Simulation summary

Q: What does r²SCAN+rVV10 give for Sc2SnTe4 in C2/m?
A: The N(E_F) with SOC is 0.01 per eV per atom.

Task: estimate the r²SCAN+rVV10 result for ZnIn2Se4 in P-42m (at 300 K).
Answer: lattice thermal conductivity κ_L of an individual 100 nm crystallite along the a axis 3.5 W m-1 K-1, lattice thermal conductivity along the b axis within a single 100 nm grain 3.5 W m-1 K-1 and lattice thermal conductivity along the c axis within a single 100 nm grain 3.3 W m-1 K-1

Task: estimate the r²SCAN+rVV10 with HSE06 band edges result for orthorhombic Ru2Si (001) on an orthorhombic Ta3N5 (001) substrate (remark: this method failed a lab check: a barrier's change between two metals on one substrate).
Answer: electron injection barrier 0.32 eV and hole injection barrier 1.91 eV

Task: estimate the DFT (r2SCAN) result for CuAl in C2/m.
Answer: reflectance at a wavelength of 450 nm 71 %, reflectance at a wavelength of 550 nm 70 %, reflectance at a wavelength of 633 nm 67 % and reflectance at a wavelength of 650 nm 67 %

Q: What does DFT (r2SCAN) give for Yb2Cu(BO3)2 in C2/m?
A: The modulus of the Yb atomic spin moment with SO coupling is 0.32 μ_B and the total m_s (with SOC) is 0.75 μB per formula unit.

Task: estimate the r²SCAN+rVV10 result for monolayer PdSe2 on NiTe2.
Answer: unrelaxed work of adhesion 0.332 J/m2, interfacial spacing 3.085 Å, work function Φ of the contact 4.659 eV and VL shift on addition of the two-dimensional layer 0.062 eV

Task: estimate the r²SCAN+D3(BJ) result for CH2N4 in P1 (at 2 GPa).
Answer: calculated smallest valence-to-conduction band gap at the same k-point 5.564 eV

Q: What does DFT (r2SCAN) give for the L21 Ru2MnGe (100) surface (top layer 2 Ru, then MnGe and, on the other side, top layer MnGe, then 2 Ru)?
A: The mean surface excess energy per unit area is 2.59 J/m2 and the average of the principal surface stresses (mean of both faces, tension positive) is 1.9 N/m.

Experimentally, WSe2 (P63/mmc) has a thermal conductivity of 2 W/(m K) (along c, bulk).
Task: estimate the Boltzmann equation in the hybrid HSE06+D3 result for 2H-WSe2 in P63/mmc (temperature: 300) (remark: relaxed again to a volume 8% smaller than its try's).
Answer: direction-averaged lattice thermal conductivity κ_lat at 300 K from the HSE06 phonon BTE 44.36 W m-1 K-1, smallest principal value of the HSE06 BTE lattice thermal conductivity tensor at 300 K 6.66 W m-1 K-1, max/min LTC anisotropy at 300 K (DFT-HSE06 + BTE) 9.49, HSE06-BTE average phonon linewidth normalized by frequency at 300 K 0.20 % and proportion of lattice thermal conductivity due to interband phonon tunnelling at 300 K (Boltzmann transport, HSE06) 0.00 %

Q: What does DFT (r2SCAN) give for Sc3RuGa2 in P4/mmm?
A: The plasma energy is 3.87 eV, the root mean square (RMS) electron velocity on the Fermi surface is 4.90 ×10⁵ m/s, the ρ_0 × λ is 18.4 ×10⁻¹⁶ Ω m², the smallest principal plasma frequency is 3.83 eV, the Drude plasma energy (maximum over directions) is 3.89 eV and the figure of merit ρλ along the optimal transport axis is 18.2 ×10⁻¹⁶ Ω m².

Q: What does r²SCAN+SOC give for electrons in SrLaGa3O7 in Cmm2?
A: The maximum PF/τ at 300 K is 2.6 ×10¹⁰ W/(m K² s), the maximum PF/τ at 600 K is 7.1 ×10¹⁰ W/(m K² s) and the maximum PF/τ at 900 K is 13 ×10¹⁰ W/(m K² s).

Q: What does r²SCAN with HSE06 band edges give for a Vac_Si center in CaGeSiO5 in C2/c (remark: further charges may be stable)?
A: The ZPL energy for hole capture by the -3 charge state is 3.08 eV, the d_FC (hole capture, initial charge state -3) is 1.64 eV, the mean phonon energy of the q → q + 1 hole-capture transition with q = -3 is 25 meV, the Huang–Rhys factor (lower bound) for hole capture in the -3 charge state is 64.8, the crossing-point barrier for nonradiative multiphonon hole capture by the center in charge state -3 is 0.32 eV and the E_em (radiative h⁺ capture, initial charge -3) is 1.44 eV.

Q: What does DFT (r2SCAN) give for WNi3Pt12 in P4/mmm?
A: The W 5d partial density of states at the Fermi level per eV per W atom is 0.90, the Ni 3d partial density of states at the Fermi level per eV per Ni atom is 1.29 and the Pt 5d partial density of states at the Fermi level per eV per Pt atom is 0.87.

Task: estimate the DFT (PBEsol) result for ordered Sc0.5Ga0.25Al0.25N in P4/mmm (2.5 GPa).
Answer: mean atomic volume 10 Å³/atom

Q: What does DFT (r2SCAN) give for Zr5Bi2 in C2/c?
A: The bismuth electric field gradient (V_zz) is -14.9 ×10²¹ V/m², the EFG asymmetry (Bi) is 0.55, the magnitude of the Bi quadrupole coupling constant is 152 MHz and the highest pure quadrupole resonance frequency of bismuth is 24.6 MHz.

Task: estimate the DFT (r2SCAN) result for the LiRu2Si (210) surface in Fm-3m.
Answer: work function 3.7 eV

Q: What does DFT (r2SCAN) give for SrNbVO6 in P3?
A: The ⟨q_Bader⟩(Sr) is 1.71 e, the ⟨q_Bader⟩(Nb) is 2.80 e, the ⟨q_Bader⟩(V) is 2.34 e and the ⟨q_Bader⟩(O) is -1.14 e.

In experiments on Pb5Ge3O11 (P3), the C33 is 94.2 GPa (298 K, ultrasonic), the C44 is 22.4 GPa (298 K, ultrasonic pulse superposition) and the C66 is 21.3 GPa (298 K, ultrasonic pulse superposition).
Task: estimate the B3LYP result for Pb5Ge3O11 in P3.
Answer: elastic stiffness c33 58.4 GPa, elastic stiffness c44 17.1 GPa and elastic stiffness c66 19.4 GPa

Q: What does HSE12 give for SrNi2Sb2 in I4/mmm?
A: The calculated bandgap is 0.0 eV.

Q: What does HSE06+SOC give for holes in Cu2CdGeTe4 in I-42m?
A: The Seebeck coefficient (1e+18 cm⁻³ doping, 300 K) is 425 μV/K, the Seebeck coefficient (1e+19 cm⁻³ doping, 300 K) is 234 μV/K, the Seebeck coefficient (1e+20 cm⁻³ doping, 300 K) is 84 μV/K and the Seebeck coefficient (1e+21 cm⁻³ doping, 300 K) is 28 μV/K.

Task: estimate the r²SCAN+rVV10 shifted to the HSE06 gap result for C19H13Br2N3O2 in C2/c.
Answer: index of refraction at 589 nm for light polarized 47° from the c-axis 1.56, RI at 589 nm (vibration direction 29° from a) 2.04 and refractive index n_b at 589 nm 2.13

Q: What does DFT (r2SCAN) give for Ba2PbS3 in P-3m1?
A: The E_form is -1.8 eV per atom.

Q: What does r²SCAN+rVV10 shifted to the HSE06 gap give for MnTi2S6 in P-3m1?
A: The RI (long-wavelength limit) is 3.79, the ion-clamped dielectric constant is 14.3, the index of refraction at 589 nm is 4.67, the birefringence Δn at long wavelengths is 0.855, the birefringence value (Δn) at λ = 589 nm is 1.406 and the photon energy at which the direct absorption coefficient reaches 1 μm⁻¹ is 1.10 eV.

Task: estimate the r²SCAN with HSE06 band edges result for Zn vacancy in Zn3P2S8 in P-4n2 (site 2a at 0 0 0) (remark: further charges may be stable).
Answer: number of unpaired electrons (q = 0) 0.00, number of unpaired electrons (q = -1) 1 and number of unpaired electrons (q = -2) 0.00

Task: estimate the DFT (r2SCAN) result for Ca3Ag2Au in P4/mmm.
Answer: silver electric field gradient (V_zz) -0.28 ×10²¹ V/m² and EFG asymmetry (Ag) 0.00

Task: estimate the DFT (r2SCAN) result for Ba2Pt6ZnB in R-3m.
Answer: magnitude of the Zn quadrupole coupling constant 28.3 MHz, highest pure quadrupole resonance frequency of zinc 8.49 MHz and EFG asymmetry (B) 0.00

Task: estimate the r²SCAN+U result for MgV3O(PO4)3 in P21/m.
Answer: energy separation between the spin-up and spin-down valence band maxima 0.25 eV and opposite-spin CBM relative to the overall CBM 0.49 eV

Q: What does r²SCAN+U give for Ag2Fe(BO3)2 in P-1?
A: The Pugh's ratio B/G is 2.90, the v_l is 5.74 km/s, the shear-wave speed c_s is 2.79 km/s, the mean sound speed is 3.13 km/s, the T_D is 423 K and the minimal lattice thermal conductivity (k_min) is 1.3 W m-1 K-1.

Q: What does r²SCAN+rVV10 give for RbCdRuBr6 in C2?
A: The bromine 4p occupation number per atom is 5.5 and the bromine 4p band centre (filled states only, valence band top at zero) is -2.73 eV.

Task: estimate the r²SCAN with HSE06 band edges result for N on O's site in Al4B6O15 in R3 (site 9b at 0.15 0.12 0.86) (remark: further charges may be stable).
Answer: zero-phonon transition energy for electron capture by the q = 0 defect 4.35 eV, relaxation energy for electron capture in charge state 0 1.36 eV, mean phonon energy E_ph for capture of an electron by the 0 charge state 118 meV, lower bound on the electron–phonon coupling strength (Huang–Rhys S) for electron capture at defect charge 0 11.5, classical nonradiative multiphonon (NMP) barrier for electron capture in charge state 0 1.65 eV and vertical emission energy for radiative electron capture by the 0 state 2.99 eV

Q: What does DFT (r2SCAN) give for a neutral Se vacancy in La4O4Se2S in Amm2 (Se-rich)?
A: The defect formation enthalpy ΔH_f is 0.7 eV.

Task: estimate the optPBE-vdW result for Cu2Sc2SO3 in Cm.
Answer: calculated bandgap 1.4 eV